First-principles data

formula, space group, case, theory, V/N [A^3/atom], measured
NaLi₅Cl₆, "C2/m, #12", -, r2SCAN, 17.7, -
V₄Mn₂Ga₃C₃, "C2/c, #15", -, r2SCAN, 11.7, -
Mg₁₇Mn₃V₅O₂₅, "Cm, #8", -, r2SCAN+U, 9.7, -
CeCuSn, P63/mmc, -, r2SCAN, 24.4, volume = 23.84 Å³/atom (diffraction)
HfTeSe₄, "C2/m, #12", -, HSE06+D3(BJ), 24.7, -
CsPtF₆, "R-3m, #166", -3% strain applied along the [1-100] axis, r2SCAN, 17.7, -
BiRhS, "P2₁3, #198", -, r2SCAN, 19.7, -
LuZrFeGe₂, "C2/m, #12", -, r2SCAN+rVV10, 17.4, -
WGeSi, "I4mm, #107", -, HISS, 13.9, -
BaAl2O4, P6322, +2.4% uniaxial strain along [0001], HSE06, 15.1, unstrained BaAl2O4 (P6322): volume = 14.88 Å³/atom (diffraction)
AgAsSe₃, "P2₁/c, #14", -, r2SCAN+rVV10, 27.4, -
C₃₀H₂₆I₂N₆Pd, "P-1, #2", -, r2SCAN+rVV10, 10.6, -
Cs₂K₂BeAs₂, "R-3m, #166", -, r2SCAN+rVV10, 37.8, -
CdHgS₂, "Cm, #8", -, N12, 25.3, -
Y2IrAg, P4/mmm, -, r2SCAN, 21.9, -
L12 NbRh₃, -, biaxially strained by -2% in the (111) plane, PBEsol, 13.8, unstrained NbRh3 (Pm-3m): volume = 14.34 Å³/atom (diffraction)
Sc₃Ir₂Hg₃, "P-62m, #189", -, PBEsol, 18.9, -
Ca₄Ni₄Si₃Ge, "R3, #146", -, r2SCAN, 19.2, -
TiTa₂SiC₄, "P3m1, #156", -, HSEsol, 12.6, -
Ba6V12O35(O2), P1, -, r2SCAN, 15.5, -
Rb₂LiTiCl₆, "P-3m1, #164", -, r2SCAN, 25.9, -
Ti₄PbSiN₂, "P-6m2, #187", -, HSE06, 13.5, -
PdCu, "P-6m2, #187", -, EAM (force field), 13.6, PdCu (Pm-3m): volume = 13.34 Å³/atom (diffraction)
YFe₆Ga₆, "Immm, #71", -, r2SCAN, 14.2, -